DFT results

compound, space group, case, method, result, observed
cubic ReO3, Pm-3m, +1.2% biaxial strain in the (001) plane, PBEsol, "average vF 8.586 10⁵ m/s; direction-averaged Drude plasma frequency 5.702 eV; bare in-plane plasma frequency ωp,ab 5.680 eV; Drude plasma energy ħω_p along the c axis 5.747 eV; (ρλ)_avg over directions 13.20 10⁻¹⁶ Ω m²; basal-plane ρλ 13.18 10⁻¹⁶ Ω m²", "ReO3 (Pm-3m): plasma energy 5.5 eV (by Drude analysis of optical data, on a bulk sample); unstrained ReO3 (Pm-3m): plasma energy 5.5 eV"
ScPtSn, Pnma, -, r2SCAN, mass density 9.99 g/cm^3; cohesive energy 5.35 eV per atom; Fermi-level density of states 0.45 per eV per atom, -
GaCuCl₄, "P4̄2c, No. 112", -, HSE06, computed bandgap energy 3.6 eV, -
KCuO, I4/mmm, -, r2SCAN, mass density 3.36 g/cm^3; energy above the convex hull of competing phases -60 meV atom⁻¹; cohesive energy 3.62 eV per atom, "KCuO (KAgO type, I-4m2): density 3.32 g/cm³ (X-ray density)"